Task: estimate the MS-PBEl result for Hf6Mo3TlIn2 (space group Cmmm).
Answer: average volume per atom 19.9 Å³ per atom

Task: estimate the r2SCAN result for BaLaLuO2 (space group P4/mmm, No. 123) (superlattice with 1/1 periodicity).
Answer: average volume per atom 30.8 Å³ per atom

Task: estimate the LAK result for TaGe2 (space group P6222) (at 10 GPa).
Answer: average volume per atom 15.6 Å³ per atom
Measurements on TaGe2 (P6222) at ambient pressure find a volume of 15.79 Å³/atom (diffraction).

Task: estimate the HSE12s result for cubic perovskite BaMoO3 (space group Pm-3m, No. 221) (-1% strain applied along the [001] axis).
Answer: average volume per atom 12.8 Å³ per atom

Q: What does LDA give for FeCo2Ga (space group Fm-3m) (at 6 GPa)?
A: The average volume per atom is 10.5 Å³ per atom.
In the lab, FeCo2Ga (Fm-3m) at ambient pressure shows a volume of 11.80 Å³/atom (diffraction).

Task: estimate the r2SCAN result for Na2CoTe2F (space group P-3m1).
Answer: average volume per atom 20.1 Å³ per atom

Task: estimate the r2SCAN result for Al2CTe (space group I-42d).
Answer: average volume per atom 18.7 Å³ per atom

Q: What does r2SCAN+rVV10 give for C6H22Cl7N4Rh (space group C2/c, No. 15)?
A: The average volume per atom is 10.5 Å³ per atom.
As measured, C6H22Cl7N4Rh (C2/c) has a volume of 10.76 Å³/atom (123 K, diffraction).

Q: What does r2SCAN+U give for Mg3Fe4V6O24 (space group P-1, No. 2)?
A: The average volume per atom is 12.5 Å³ per atom.

Task: estimate the PBEsol result for Sc2FeVO6 (space group R3) (remark: doubtful).
Answer: average volume per atom 10.5 Å³ per atom

Q: What does r2SCAN give for RuCuZn4 (space group C2/m, No. 12)?
A: The average volume per atom is 13.2 Å³ per atom.

Task: estimate the PBEsol result for CaPtSi2 (space group P63/mmc).
Answer: average volume per atom 17.8 Å³ per atom

Q: What does HSE06+D3 give for In2Ga2SSe3 (space group Pm, No. 6) (biaxial ε∥ = -3.6%, (001) plane)?
A: The average volume per atom is 25.3 Å³ per atom.

Q: What does r2SCAN+D3(BJ) give for Pt3S4O2 (space group R3)?
A: The average volume per atom is 16.0 Å³ per atom.

Q: What does r2SCAN give for YZr2N3 (space group I4/mmm)?
A: The average volume per atom is 12.8 Å³ per atom.

Q: What does r2SCAN give for NaAgBi2S4 (space group I-4m2, No. 119)?
A: The average volume per atom is 22.9 Å³ per atom.

Q: What does PBEsol give for MgZn2S3 (space group C2221, No. 20)?
A: The average volume per atom is 20.3 Å³ per atom.

Task: estimate the MS-PBEl result for BaSrGa4 (space group F-43m, No. 216).
Answer: average volume per atom 23.9 Å³ per atom

Task: estimate the r2SCAN result for Y4BiSb3 (space group R-3m, No. 166).
Answer: average volume per atom 30.4 Å³ per atom

Task: estimate the PET-OMat-S (machine-learned potential) result for GdH3 (space group P63/mmc) (+1% biaxial strain in the (0001) plane).
Answer: average volume per atom 10.3 Å³ per atom
When unstrained GdH3 (P-3c1) is measured, the volume is 10.13 Å³/atom (diffraction).

Task: estimate the PBEsol result for Nb7Sn (space group I4/mmm, No. 139).
Answer: average volume per atom 17.9 Å³ per atom

Q: What does r2SCAN give for Mg2Sc2Co (space group I4/mmm)?
A: The average volume per atom is 20.3 Å³ per atom.

Task: estimate the r2SCAN result for PbRu3O8 (space group Immm).
Answer: average volume per atom 11.4 Å³ per atom

Q: What does r2SCAN+U give for Ga2Al2Sb2O9 (space group Pbam, No. 55)?
A: The average volume per atom is 12.4 Å³ per atom.